First-principles data

[PBEsol] antifluorite Mg2Ge (Fm-3m): shear modulus (Hill average) = 43.36 GPa, Young's modulus (Hill average) = 102.2 GPa, elastic constant C11 = 112.3 GPa, elastic constant C12 = 23.24 GPa, elastic constant C44 = 42.58 GPa, Poisson's ratio (Hill average) = 0.178 [experimental value: shear modulus = 46.8 GPa (Voigt average from measured stiffnesses), C11 = 117.9 GPa (sound velocities), C12 = 23 GPa, C44 = 47 GPa (single crystal, 298 K, adiabatic)]
[HSE06] monoclinic Ga2O3, Al–Ga defect pair (Al_Ga–Ga_i) (remark: shallow levels aren't counted): highest stable charge = 3 e, lowest stable charge = 1 e
[r2SCAN] Ti2Ni2IrPdAl2 (P-4m2): elastic constant (C11) = 293 GPa, elastic constant (C12) = 101 GPa, elastic constant (C13) = 179 GPa, elastic constant (C33) = 206 GPa, elastic constant (C44) = 104 GPa, elastic constant (C66) = 23.0 GPa
[r2SCAN] lithium chromium oxide Li2CrO4 (R-3, no. 148): bulk modulus = 50 GPa
[r2SCAN] Al4 O12 Sb2 Sr1 (I4/m, no. 87): rms displacement at 298 K (Sr, c) = 0.117 Å, rms displacement at 298 K (Sr, perpendicular to c) = 0.112 Å, rms displacement at 298 K (Al, c) = 0.054 Å, rms displacement at 298 K (Al, perpendicular to c) = 0.062 Å, rms displacement at 298 K (Sb, c) = 0.045 Å, rms displacement at 298 K (Sb, perpendicular to c) = 0.055 Å
[the RPA on the bulk modulus (on r2SCAN's orbitals)] B2 ScAl (Pm-3m, no. 221): bulk modulus by the RPA = 82 GPa
[r2SCAN] FeH3C4PO4 (Cc, no. 9): r2SCAN gap without the coupling = 3.72 eV
[r2SCAN with spin–orbit coupling] TlC3H2Se (P-1, no. 2): undoped Seebeck coefficient with scattering by density of states (900 K) = -442 μV/K
[r2SCAN] praseodymium cobalt phosphide PrCo5P3 (Pnma, no. 62): net moment without 4f moments = 0.00 μB per formula unit
[CHGNet 0.3.0 (machine-learned potential)] cobalt germanide Co3Ge (I4/mmm, no. 139): lowest optical phonon at the zone centre (negative if imaginary) = 47.07 cm⁻¹
[r2SCAN] rock-salt NaF (Fm-3m, no. 225): volume = 12.3 Å³ per atom [experimental value: volume = 12.49 Å³/atom (341 K, diffraction)]
[r2SCAN+rVV10] bilayer SrB2Se6 (remark: this method failed a lab check: work of separation): work of separation = 0.435 J/m²
[r2SCAN] lanthanum palladium platinum germanide La2PdPtGe4 (Amm2, no. 38): field gradient Vzz (Pd) = -2.06 ×10²¹ V/m², field gradient's asymmetry (Pd) = 0.12, quadrupole coupling size (Pd) = 32.9 MHz, highest NQR line (Pd) = 9.85 MHz
[r2SCAN] Cl2 F4 K2 Rh1 (I4/mmm, no. 139): energy above hull = 28 meV/atom, cohesive energy = 3.56 eV/atom, density = 3.13 g/cm³
[r2SCAN] Mo3Pd intermetallic (Pm-3n, no. 223): shear modulus = 83 GPa, Young's modulus = 226 GPa
[r2SCAN shifted to the HSE06 gap] O2 Sc1 Te1 Y1 (P2_1/m, no. 11): theoretical onset above band gap = 1.07 eV, onset of direct absorption at 10 per μm = 3.70 eV, direct absorption at 589 nm = 0.00 per μm, efficiency of an ideal solar cell 0.5 μm thick by direct absorption = 2.2 %
[r2SCAN+D3(BJ)-ATM+SOC] zeta′-Au5Sn, uniaxial [0001] strain of +0.75%: density of states within about 0.2 eV of the Fermi level = 0.258 states/eV per atom
[r2SCAN] Mo2CoNi intermetallic (I4/mmm, no. 139), neutral Ni-site vacancy (V_Ni), 32 atoms per supercell: mean outward shift of the defect site's first shell of neighbours = -0.017 Å, largest shift of a host atom = 0.058 Å
[r2SCAN+U] cesium potassium iron fluoride Cs2KFeF6 (Fm-3m, no. 225), (100) facet, top layer half a plane of Cs, then F, from the bulk band edges: surface electron affinity = 1.80 eV
[r2SCAN] strontium titanium oxide Sr2TiO4 (P2_1/c, no. 14), at 300 kelvin: median free path (heat carriers) = 15 nm, median speed (heat carriers) = 2.7 km/s, median lifetime (heat carriers) = 4.6 ps
[r2SCAN] Sc3AsSe2 (Immm): absorption of a small sphere in water (400 to 700 nm) = 13 μm²/μm³, absorption of a small sphere in water (700 to 1350 nm) = 23 μm²/μm³
[HSE06] amorphous WO3, H on O's site, mean over sites (remark: this method failed its lab check; a learned potential made the glass): transition level above valence band (+1/0) = 3.44 eV, transition level below conduction band (+1/0) = 0.33 eV
[r2SCAN with HSE06 band edges] As26 Ga27 N1 (P1, no. 1), As-on-Ga antisite (As_Ga), crystallographic site 1a located at 0.26, 0.52, 0.93 (remark: further charges may be stable): transition level above valence band (+2/+1) = 0.44 eV, transition level below conduction band (+2/+1) = 0.62 eV, transition level above valence band (+1/0) = 0.82 eV, transition level below conduction band (+1/0) = 0.24 eV
[r2SCAN] Nb2VCo3 intermetallic (P6_3/mmc, no. 194): shear modulus = 94 GPa